First-principles data

We ran HSE06 hybrid DFT on lithium vanadium oxide (Li₃VO₄) (I-43m) and found that its computed band gap is 4.16 eV. Experimentally, Li3VO4 (Pmn21) has an optical gap of 3.87 eV (single crystal, UV-visible transmission edge).